First-principles data

## orthorhombic CuScSnTeSe$_2$ in Cmcm
r2SCAN meta-GGA results
calculated electronic band gap: 0.08 eV

## BaTiS3 in Cc
r2SCAN meta-GGA results
atomic volume: 23.7 Å³ per atom
expt.: BaTiS3 (P63/mmc): volume = 22.92 Å³/atom (diffraction)

## Zr4TiBi in C2/c
r2SCAN meta-GGA results
mean net atomic charge of Zr from Bader analysis: 0.47 e
mean net atomic charge of Ti from Bader analysis: -0.42 e
mean net atomic charge of Bi from Bader analysis: -1.45 e

## CsCeAuS3 in P21/m
r2SCAN+rVV10 results
E$_{form}$: -1.43 eV atom⁻¹

## LaScPd6 in P4/mmm
r2SCAN meta-GGA results
ρλ along the worst axis: 21.2 ×10⁻¹⁶ Ω m²

## triclinic TlMoH$_2$Br$_8$ in P$\bar{1}$
r2SCAN+U+rVV10 shifted to the HSE06 gap results
calculated blueshift of the absorption onset from the bandgap: 0.54 eV
direct-transition absorption onset at α = 10 × 10⁴ cm⁻¹: 1.61 eV
direct absorption coefficient at 589 nm: 19 per μm
η$_{max}$ of an ideal 0.5 μm thick solar cell (direct transitions only): 11.5 %

## orthorhombic MgPt$_6$Zn$_5$ in Immm
r2SCAN meta-GGA results
elastic constant C$_{11}$: 266 GPa
elastic constant C$_{12}$: 158 GPa
elastic constant C$_{13}$: 145 GPa
elastic constant C$_{22}$: 223 GPa
elastic constant C$_{23}$: 158 GPa
elastic constant C$_{33}$: 267 GPa

## orthorhombic NaBa$_3$Ti$_5$Ta$_3$O$_{21}$ in Cmc2$_1$
DFT-LDA results
incompressibility: 160 GPa

## CuMn4O8 in C2/m
r2SCAN+U results
E$_{form}$: -1.70 eV atom⁻¹

## orthorhombic GaTi$_2$V$_2$Se$_8$(011) surface in Imm2, top layer Ti, then 3 Se, from the bulk band edges
HSE06 hybrid DFT results
CBM depth below vacuum: 4.12 eV

## monoclinic Ag$_2$CdSiTeSe$_3$ in Cm, Al dopant on a Si site
r2SCAN+rVV10 with HSE06 band edges results
acceptor ionization energy (0/-1): 0.05 eV
transition level ε(0/-1) measured down from the CBM: 1.16 eV

## GeRu2O6 in P-31m
HSEsol results
remark: doubtful
min. optical phonon freq. at Γ (imag. as negative): -1446 1/cm

## cubic Nb$_6$NiGa in Pm$\bar{3}$
r2SCAN meta-GGA results
elastic constant C$_{11}$: 332 GPa
elastic constant C$_{12}$: 106 GPa
elastic constant C$_{44}$: 62.9 GPa

## monoclinic Ti$_6$NSe$_2$ in C2/m
r2SCAN meta-GGA results
first-neighbor distance r(Ti–N): 2.10 angstrom
first-neighbor distance r(Ti–Se): 2.55 angstrom

## monoclinic MgCd$_2$ZnSO$_3$ in Pm, +0.8% axial strain in the [010] direction
DFT (PBEsol) results
strain energy: 0.245 meV per atom
uniaxial stress σ (positive in tension): 0.630 GPa

## monoclinic Ni$_3$TeO$_6$ in P2$_1$/c
r2SCAN+U shifted to the HSE06 gap results
n$_b$(589 nm): 2.10
principal refractive index at 589 nm (axis nearly normal to the ab plane): 2.11
refractive index at 589 nm in a direction 8° from the a axis: 2.13

## trigonal Ca$_2$IrC$_2$ in P$\bar{3}$m1
r2SCAN meta-GGA results
DOS(E$_F$): 0.43 per eV per atom

## Ba5As2OS in Cmc21
r2SCAN + SOC results
remark: The undoped crystal's own electrons and holes change the coefficient by 10 μV/K or more up to 10¹⁸ per cm³ at 900 K, and the second set's often at heavier doping and lower temperature too. Those values hang on the gap, and on giving electrons and holes the same relaxation time. r2SCAN usually makes a gap too narrow. HSE06 gives these bands a gap of 1.12 eV
undoped Seebeck coefficient α at 600 K (scattering rate ∝ DOS): -119 μV K⁻¹
undoped Seebeck coefficient α at 900 K (scattering rate ∝ DOS): -159 μV K⁻¹

## zircon-type YCrO$_4$(110) surface, top layer 2 O, then YCr
r2SCAN meta-GGA results
directionally averaged tensile surface stress: 1.2 N/m

## hexagonal PF$_3$ in P6$_3$mc
HSE06 hybrid DFT results
calculated E$_g$ (direct): 7.49 eV

## monoclinic Co$_2$Al$_4$O$_9$ in C2/m, temperature: 300
Boltzmann equation in PET-MAD, on a structure that the potential relaxed and DFT didn't results
relative weight of the Wigner coherence term in κ$_{lat}$ at 300 K (BTE with an ML interatomic potential): 1.90 %
4-phonon scattering normalised by total scattering for heat-transporting modes at 300 K (phonon Boltzmann equation, MLFF): 2.6 %
phonon mean free path at 50% cumulative lattice thermal conductivity at 300 K (BTE, machine-learning potential): 122.2 nm
a-axis lattice thermal conductivity at 300 K (BTE, machine-learned potential): 34.83 W/m·K
bb component of the lattice thermal conductivity tensor at 300 K (BTE with MLIP force constants): 51.37 W/m·K
lattice thermal conductivity κ$_L$ in the c direction at 300 K from the phonon BTE with a machine learning interatomic potential: 38.99 W/m·K

## ilmenite-type MgTiO$_3$
DFT-LDA results
remark: the highest polar mode's
Γ-point TO mode frequency: 714 1/cm

## hexagonal La$_3$AgSnSe$_7$ in P6$_3$
r2SCAN+rVV10 and r2SCAN results
average longitudinal optical (LO) phonon energy: 22 meV

## CaHfSi2O7 in C2, at 300 K
r2SCAN meta-GGA results
phonon frequency at which cumulative κ$_{lat}$ reaches 50% of the total: 75 1/cm
phonon frequency at which cumulative κ$_{lat}$ reaches 90% of the total: 358 1/cm

## rhombohedral MgLa$_2$TiO$_6$ in R$\bar{3}$
r2SCAN+D3(BJ) results
min. optical phonon freq. at Γ (imag. as negative): -26.78 1/cm
direction-averaged optical dielectric constant: 4.859
n$_{avg}$ (long-wavelength limit, mean over directions): 2.204
Δn (n$_e$ − n$_o$): -0.063

## trigonal Yb$_2$O$_2$(CN$_2$) in P$\bar{3}$m1
r2SCAN meta-GGA results
effective mass of electrons: 37.00 m0

## C2/m CuAl(001) on F-43m TiPtSn(100), fit 2
r2SCAN+rVV10 results
remark: this method failed a lab check: work of separation
work of separation (WoS): 2.81 J m⁻²

## monoclinic HfTaNiSi$_2$ in C2/m
r2SCAN meta-GGA results
volume-specific absorption cross-section σ$_{abs}$/V of a small sphere in H₂O (400–700 nm): 12 μm²/μm³
volume-specific absorption cross-section σ$_{abs}$/V of a small sphere in H₂O (700–1350 nm): 4.7 μm²/μm³

## tetragonal CoFeAlO$_4$ in P4$_1$
r2SCAN+U results
principal EFG component V$_{zz}$ at the Al site: -0.38 ×10²¹ V/m²
EFG asymmetry parameter η at the Al site: 0.90
magnitude of the Al quadrupole coupling constant: 1.33 MHz
maximum aluminum nuclear quadrupole resonance (NQR) frequency: 0.358 MHz

## HfS3 in P21/m, -3% uniaxial strain along [100]
HSE06+D3 results
calculated lowest direct bandgap: 2.010 eV
hole effective mass (harmonic mean over directions): 0.726 m0
strain energy: 7.601 meV per atom
uniaxial stress σ (positive in tension): -4.013 GPa
expt.: HfS3 (monoclinic ZrSe3-type, P21/m): smallest direct gap = 2.3 eV (nanostructure, UV-vis-NIR absorption)

## trigonal ErYO$_2$Se in P3m1
r2SCAN shifted to the HSE06 gap results
ordinary-ray index of refraction at a wavelength of 589 nm: 2.30
refractive index for 589 nm light polarised parallel to the c-axis: 2.33

## tetragonal Nb$_3$B$_2$ in P4/mbm, temp. 300 K
r2SCAN meta-GGA results
cubic anharmonicity of the forces at classical thermal amplitudes as a percentage of the harmonic term: 9
percentage contribution of four-phonon processes to the scattering of heat-carrying phonons: 7
percentage of κ$_{lat}$ carried by phonon coherences: 0.00